## α-quartz SiO2 (#154), Na_i-Zr_Si associate
r²SCAN results
metastable transition level above valence band (+1/0): 5.55 eV

## rhombohedral ordered Ga0.5Al1.5O3 (#148), Co_Ga
r²SCAN with HSE06 band edges results
transition level above valence band (+3/+2): 0.03 eV
transition level below conduction band (+3/+2): 6.85 eV
transition level above valence band (+2/+1): 0.47 eV
transition level below conduction band (+2/+1): 6.41 eV
transition level above valence band (+1/0): 1.57 eV
transition level below conduction band (+1/0): 5.32 eV

## monoclinic Y4Te2SeS (#10)
r²SCAN+rVV10 results
resistivity times mean free path along worst axis: 90.3 ×10⁻¹⁶ Ω m²

## tetragonal V2MoRh (#123)
r²SCAN results
volume: 14 Å³ per atom

## monoclinic ordered In0.25Al0.75N (#8), start: r²SCAN, carriers: holes
G0W0@r²SCAN, with spin-orbit coupling where it matters, at 300 K results
density-of-states mass of the holes by G0W0: 2.32 mₑ

## tetragonal Ti8Ta (#139), (110) surface, 12.2 Å film
PBEsol+DMFT results
largest lasting moment of a d shell in the paramagnet: 0.399 μB
largest instantaneous moment of a d shell: 1.733 μB
mass enhancement of the quasiparticles: 1.270

## tetragonal PbZnTe2 (#115)
r²SCAN results
lowest optical phonon at the zone centre (negative if imaginary): -28.37 cm⁻¹

## a-HfO2-Al2O3-ZrO2-SiO2 (19.4 mol% ZrO2, 14.3 mol% Al2O3 and 13.7 mol% SiO2, balance HfO2)
r²SCAN+rVV10 results
remark: a learned potential made the glass
Cahill-Pohl minimum thermal conductivity at 300 K: 1.0 W/(m K)
Cahill-Pohl minimum thermal conductivity at high temperature: 1.2 W/(m K)
longitudinal speed of sound: 5.36 km/s
transverse speed of sound: 2.84 km/s

## orthorhombic Ba2AlNpTe5 (#36)
r²SCAN+rVV10 results
energy of formation: -1.5 eV per atom

## BaLi2SiTe3Se (Cm)
vdW-DF2 results
hole mass (harmonic mean over directions): 0.704 m_e

## Ga8As5N3 (I4/mmm)
SCAN+rVV10 results
calculated band gap: 0.0 eV

## tetragonal AgCuIn2Se4 (#121), (100) surface, 8.9 Å film
r²SCAN results
surface electron affinity: 5.1 eV

## VCoRuZn (F-43m)
r²SCAN results
nearest neighbours (Co–Zn): 2.53 Å
nearest neighbours (V–Co): 2.53 Å
nearest neighbours (V–Ru): 2.53 Å

## orthorhombic KCuPuS3 (#63)
r²SCAN results
magnetisation: 0.33 T

## monoclinic AgZnInSe3 (#8)
r²SCAN with spin–orbit coupling results
remark: The undoped crystal's own electrons and holes change the coefficient by 10 μV/K or more up to 10¹⁹ per cm³ at 600 K and up to 10¹⁹ at 900 K, and the second set's often at heavier doping and lower temperature too. Those values, of which some even have their sign reversed, hang on the gap, and on giving electrons and holes the same relaxation time. r2SCAN usually makes a gap too narrow. HSE06 gives these bands a gap of 0.93 eV
undoped conductivity over relaxation time (third, 300 K): 0.00079 ×10¹⁸ per Ω m s
undoped conductivity over relaxation time (third, 600 K): 0.092 ×10¹⁸ per Ω m s
undoped conductivity over relaxation time (third, 900 K): 0.51 ×10¹⁸ per Ω m s

## cubic Y3ScO6 (#206)
a search for surface states (r²SCAN) results
calculated part of the gap that surface states fill: 0.64 eV
calculated reach of filled surface states into the gap: 0.45 eV
calculated reach of empty surface states into the gap: 0.19 eV

## monoclinic TeF4 (#15)
HSE06 results
calculated band gap: 5.5 eV

## rhombohedral Zr7C3N4 (#166), -1% uniaxial strain along [11-20]
GGA-PBEsol results
volume: 12 Å³ per atom

## rhombohedral KIrS2 (#166), (11-20) surface, 5.6 Å film
MACE-MPA-0 (machine-learned potential) results
surface energy: 0.7 J/m²

## cubic LiEu4B3N6 (#229)
r²SCAN results
log moment slope with log volume: 0.01
hydrostatic bulk modulus: 82.1 GPa

## hexagonal HfMn6Ga2Sn4 (#191)
r²SCAN with spin–orbit coupling results
magnetic anisotropy constant: -1.56 MJ/m³
magnetic anisotropy energy: -0.38 meV per magnetic atom
spin magnetisation: 1.03 T

## monoclinic Fe2Ir (#12)
r²SCAN results
sizes of spin moments (with spin-orbit coupling, Fe): 3.01 μB
sizes of spin moments (with spin-orbit coupling, Ir): 0.62 μB
net spin moment (with spin-orbit coupling): 6.44 μB per formula unit

## tetragonal Cd2SnSiAs4 (#82)
HSE06 results
calculated smallest direct gap: 0.875 eV
hole mass (harmonic mean over directions): 0.148 m_e

## orthorhombic Hf3PN6 (#36), electrons
HSE06 with spin–orbit coupling results
Seebeck coefficient at 900 K (doping 1e+18 per cm³): 10 μV/K
Seebeck coefficient at 900 K (doping 1e+19 per cm³): 10 μV/K
Seebeck coefficient at 900 K (doping 1e+20 per cm³): 11 μV/K
Seebeck coefficient at 900 K (doping 1e+21 per cm³): 26 μV/K

## tetragonal In2AlAs3 (#119)
r²SCAN+rVV10 and r²SCAN results
remark: signs depend on the cell's orientation
piezoelectric stress coefficient (e15): -0.05 C/m²
piezoelectric stress coefficient (e31): -0.04 C/m²

## Nb2AlC MAX phase
GGA-PBE results
bulk modulus: 174 GPa
measured: bulk modulus = 208 GPa (anvil cell compression)

## La2TaIr4Ge3 (P-4m2)
r²SCAN results
absorption of a small sphere in water (400 to 700 nm): 11 μm²/μm³
absorption of a small sphere in water (700 to 1350 nm): 5.7 μm²/μm³

## 2H-SnS2 (#164), +0.8% uniaxial strain along [11-20]
r²SCAN+D3(BJ) results
lowest optical phonon at the zone centre (negative if imaginary): 204.6 cm⁻¹
mean lattice thermal conductivity at 300 K: 11.19 W/(m K)
lattice thermal conductivity across the c axis at 300 K: 15.71 W/(m K)
lattice thermal conductivity along the c axis at 300 K: 2.166 W/(m K)
mean lattice thermal conductivity at 300 K with a single isotope of each element: 11.43 W/(m K)
measured: SnS2 (P-3m1): thermal conductivity = 3.45 W/(m K) (nanostructure, 16 nm, in the basal plane, 295 K, microfabricated thermoelectric measurement platform)

## cubic Hf3Sb (#221)
rev-vdW-DF2 results
energy of formation: -0.3 eV per atom

## monoclinic FrNiO2 (#12)
r²SCAN+U results
electrons per atom (filled shells, Ni 3d): 8.1
band centre from the valence band top (filled shells, Ni 3d): -2.92 eV
electrons per atom (filled shells, O 2p): 5.0
band centre from the valence band top (filled shells, O 2p): -2.13 eV

## hexagonal YNi2Ga3 (#191)
r²SCAN results
absorption of a small sphere in water (400 to 700 nm): 17 μm²/μm³
absorption of a small sphere in water (700 to 1350 nm): 4.5 μm²/μm³

## tetragonal PdAuSn4 (#123), Cd_Sn, 12.5% Cd
r²SCAN results
density of states within about 0.4 eV of the Fermi level: 0.366 states/eV per atom